HSE06 hybrid DFT predicts that CsGdP4O12 (P21/c) has a computed band gap of 7.6 eV.
HSE06 hybrid DFT gives TlNiPtO4 (Imma) a computed band gap of 0.0 eV.
r2SCAN+rVV10 predicts that GeSe2 (Pa-3) has a computed band gap of 0.0 eV. In experiments on GeSe2 (amorphous, glass), the optical gap is 2.24 eV (approximate).
r2SCAN meta-GGA predicts that Cr6Ga3CN2 (Cmcm) has a computed band gap of 0.0 eV.
r2SCAN meta-GGA gives ordered ScPdGa0.5Al1.5 (Cm) a computed band gap of 0.0 eV.
PBEsol+D3 gives 4H-SiC a computed band gap of 2.1 eV. In the lab, it shows a band gap of 3.23 eV (4H, approximate).
r2SCAN meta-GGA predicts that Sn2Si3Ge3 (Pm) (+1% uniaxial strain along [001]) (remark: doubtful: the gap is so narrow that the bands may be crossed or inverted) has a computed band gap of 0.1 eV.
r2SCAN meta-GGA gives intermetallic GdPt3 (Pm-3m) a computed band gap of 0.0 eV.
HSE06 hybrid DFT predicts that BaTeS3 (Pnma) has a computed band gap of 2.8 eV.
r2SCAN meta-GGA gives MgRu2CoC (magnesium ruthenium cobalt carbide) (P4/mmm) a computed band gap of 0.0 eV.
HSE06 hybrid DFT predicts that PaTe2Br2 (C2/m) has a computed band gap of 0.1 eV.
r2SCAN meta-GGA gives D0a TaNi3 a computed band gap of 0.0 eV.
MS-PBEl gives CaMgRh2N2 (calcium magnesium rhodium nitride) (P4/mmm) a computed band gap of 0.0 eV.
r2SCAN0 gives Mg2SiO4 (Cmc21) a computed band gap of 8.3 eV. Measurements on Mg2SiO4 (forsterite, Pnma) find a band gap of 7.8 eV.
DFT-LDA predicts that Na2TlNbO4 (sodium thallium niobium oxide) (I-42m) (under biaxial strain of -3% in the (001) plane, other dimensions fixed) has a computed band gap of 3.3 eV.
HSE06 hybrid DFT gives GaAl3O6 (Pna21) a computed band gap of 5.9 eV. Measurements on GaAl3O6 (alloy, R-3c) find a band gap of 7.88 eV (film, XPS energy-loss onset).
HSE06 hybrid DFT gives Pb2Sn2HgS5 (lead tin mercury sulfide) (R3m) a computed band gap of 0.5 eV.
HSE06 hybrid DFT predicts that FrZnCrF6 (francium zinc chromium fluoride) (Imma) has a computed band gap of 5.4 eV.
SCAN+rVV10 gives Fe4As3PSe4 (P1) (P1 chemical order, 40% hetero-pairs) a computed band gap of 0.6 eV.
HSE06 hybrid DFT gives K2Al(CO3)(PO4) (P21/m) a computed band gap of 6.9 eV.
HSE06 hybrid DFT gives K3Sm2YSe6 (C2/m) (remark: 4f levels left out) a computed band gap of 2.7 eV.
HSE06 hybrid DFT predicts that La4Cu4O4Se3S (P4mm) has a computed band gap of 2.8 eV.
HSE06 hybrid DFT predicts that BaGdO2 (barium gadolinium oxide) (R-3m) has a computed band gap of 0.0 eV.
HSE06 hybrid DFT gives A15 V3Ir (Pm-3n) a computed band gap of 0.0 eV. As measured, it has a band gap of 0 eV (A15, a metal, no gap).
HSE06 hybrid DFT gives a (100)-oriented surface of wurtzite-derived Mg2SbN3 (thickness t = 15.4 Å) a computed band gap of 2.7 eV.
GAM gives TiSi3NbC5 (P3m1) (under uniaxial strain of +1% in the [0001] direction) a computed band gap of 0.0 eV.
B3PW91 predicts that CsInSe2 (cesium indium selenide) (C2/c) has a computed band gap of 3.4 eV. Measurements on CsInSe2 (phase not stated) find a band gap of 2.81 eV.
HSE06 hybrid DFT predicts that Cs2LiCuCl4 (Fddd) has a computed band gap of 4.4 eV.
r2SCAN meta-GGA predicts that intermetallic VCo (Pm-3m) has a computed band gap of 0.0 eV.
r2SCAN meta-GGA predicts that K2SrCr3H12 (potassium strontium chromium hydride) (R-3m) has a computed band gap of 0.0 eV.
r2SCAN+U gives Rb7SmFe6O2(PO4)8 (P-1) (remark: 4f levels left out) a computed band gap of 2.6 eV.
HSE06 hybrid DFT predicts that C10H9Cl2NO3 (P-1) has a computed band gap of 3.1 eV.